According to DD-RSH-CAM with spin-orbit coupling, Cs₄S₂SeTe₃ (P1, no. 1) has a theoretical band gap of 2.2 eV.
At the DFT-r2SCAN level, C₄CoSc₃ (Immm, no. 71) shows a largest atomic moment of 0.59 μB, a magnetisation of 0.00 T, a size of the spin polarisation at Fermi level of 0.00 % and a lead of parallel spins over the best other order of -6 meV per magnetic atom.
At the DFT-r2SCAN level, AgAl₂AsO₆ (C2/c, no. 15) shows a mean electron effective mass of 0.44 m_e.
At the DFT-r2SCAN level, Ag2CdSiSTe3 (Cm) shows a lowest optical phonon at the zone centre (negative if imaginary) of 30.54 cm⁻¹.
At the DFT-r2SCAN level, CuIr₂La₄ (C2/m, no. 12) shows a states at Fermi level with spin-orbit coupling of 0.75 per eV per atom and a cohesive energy with spin-orbit coupling of 5.14 eV/atom.
At the r²SCAN+U level, ganomalite (Ca₅MnO₃₃Pb₉Si₉) shows a rms displacement at 298 K (Si, c) of 0.076 Å, a rms displacement at 298 K (Si, perpendicular to c) of 0.088 Å, a rms displacement at 298 K (O, c) of 0.107 Å and a rms displacement at 298 K (O, perpendicular to c) of 0.133 Å.
According to DFT-r2SCAN, La2AuIn8 (P4/mmm) has a width of hyperbolic range of 0.00 eV and a mean interband ε2 from 800 to 2500 nm of 49.
According to DFT-r2SCAN, RhSb (P6₃/mmc, no. 194) has a resistivity times mean free path along worst axis of 14.8 ×10⁻¹⁶ Ω m².
According to r²SCAN with HSE06 band edges, cristobalite-type BPO4 (I-4) (remark: only lower bounds) has a p type limit above valence band of 1.36 eV and a n type limit below conduction band of 2.40 eV.
According to DFT-r2SCAN, B₄Co₇Zn(1 2 0) (Amm2, no. 38) has a surface energy of 2.5 J/m2.
According to DFT-r2SCAN, Be₂F₈InNa (C2/m, no. 12) has a r2SCAN gap without the coupling of 5.40 eV.
According to DFT-r2SCAN, NW₇ (I4/mmm, no. 139) has a density of 18.48 g/cm³, a cohesive energy of 7.49 eV/atom and a states at Fermi level of 0.556 per eV per atom.
At the DFT-r2SCAN level, LaPtGaAl2 (I4mm) shows a nearest neighbours (Pt–Al) of 2.49 Å, a nearest neighbours (Pt–Ga) of 2.53 Å and a nearest neighbours (La–Ga) of 3.19 Å.
At the DFT-r2SCAN level, Br₃Hg₃N (Pm, no. 6) shows a lowest optical phonon at the zone centre (negative if imaginary) of 10.54 cm⁻¹.
According to r²SCAN+rVV10, (NH4)2MgF4 (P21/c) has a field gradient Vzz (N) of 0.48 ×10²¹ V/m², a field gradient's asymmetry (N) of 0.77, a quadrupole coupling size (N) of 0.235 MHz, a highest NQR line (N) of 0.222 MHz, a field gradient Vzz (Mg) of -0.35 ×10²¹ V/m² and a field gradient's asymmetry (Mg) of 0.40.
At the DFT-r2SCAN level, Ag₃F₅ (C2/m, no. 12) (remark: has imaginary modes) shows a most imaginary phonon frequency of -56 cm-1.
At the r²SCANh level, In₅La₃O₁₂ (Pm, no. 6) shows a formation energy of -2.5 eV/atom.
At the DFT-HSE06 level, STe₂Y₃ (C2/m, no. 12) shows a theoretical band gap of 0.0 eV.
At the HSE12 level, B19 PdTi (Pmma, no. 51) shows a volume of 15 Å³/atom. Experimentally, PdTi (Pm-3m) has a volume of 16.08 Å³/atom (diffraction).
At the DFT-r2SCAN level, As₃MnS₆Tl (P31c, no. 159) shows a shear modulus of 10.9 GPa, a Young's modulus of 26.9 GPa, a Poisson ratio of 0.23, a density of 4.14 g/cm³, a hydrostatic bulk modulus of 14.7 GPa and a universal anisotropy index of 2.5.
According to r²SCAN+rVV10, HgMg₂Te₃ (Cc, no. 9) has an energy above hull of 12 meV/atom, a cohesive energy of 2.71 eV/atom, a density of 5.17 g/cm³ and a formation energy with spin-orbit coupling of -0.727 eV/atom.
According to r²SCAN with HSE06 band edges, Zr on Dy's site in Dy3AgGeS7 (P63) (remark: 4f levels left out) has a transition level above valence band (+1/0) of 2.07 eV and a transition level below conduction band (+1/0) of 0.86 eV.
According to r²SCAN+U, Li4FeW3O12 (P2) has an electron mass (along b) of 1.9 m_e, an electron mass (at 10° from [10−1]) of 2.2 m_e and an electron mass (at 10° from [101]) of 5.3 m_e.
At the r²SCAN+U level, MnO₆SnSr₂ (Fm3̄m, no. 225) shows an electron density of states mass of 0.48 m_e, an effective density of conduction states at 300 K of 8.2e+18 per cm³, a distance to the next conduction band of its spin of 0.69 eV, a hole mass of 1.8 m_e, a hole density of states mass of 3.6 m_e and an effective density of valence states at 300 K of 1.7e+20 per cm³.
According to DFT (LDA), Pd₂Ta (I4/mmm, no. 139) has a lowest optical phonon at the zone centre (negative if imaginary) of 129.7 cm⁻¹.
According to DFT (LDA), MnPbRhTi (F4̄3m, no. 216) has a density of states within about 0.2 eV of the Fermi level of 0.396 states/eV per atom, a mean Fermi velocity of 1.616 10⁵ m/s, a shear modulus (Hill average) of 75.21 GPa, a Young's modulus (Hill average) of 200.7 GPa, an elastic constant C11 of 294.6 GPa and an elastic constant C12 of 155.6 GPa.
At the DFT-r2SCAN level, Cl₁₂Sc₇ (R3̄, no. 148) shows a largest atomic moment of 0.53 μB and a magnetisation of 0.00 T.
According to DFT-r2SCAN, TaNbMoRh (P4mm) has a unscreened plasma energy of free electrons of 5.04 eV, a least unscreened plasma energy over polarisations of 4.96 eV, a lowest plasmon of 14.94 eV, a sunlight absorbed by an opaque piece of 37 %, a daylight through a 10 nm film of 12 % and a width of hyperbolic range of 0.00 eV.
According to r²SCAN+rVV10 with HSE06 band edges, a La₂O₂Te(103) [I4/mmm]/InAs(110) [F4̄3m] stack has a valence offset (film less substrate) of -0.263 eV and a conduction offset (film less substrate) of 2.06 eV.
According to DFT-r2SCAN, Cu₂FePd₅ (Fmm2, no. 42) has a mean Bader basin volume (Fe) of 10.8 Å³, a mean Bader basin volume (Pd) of 15.6 Å³ and a mean Bader basin volume (Cu) of 11.4 Å³.
According to DFT-r2SCAN, Sc3Ga2Al (P4/mmm) has a formation energy of -0.6 eV/atom.
According to DFT-r2SCAN, NbBe2C2 (P-3m1) has a phonon-limited resistivity at 300 K of 26 μΩ cm.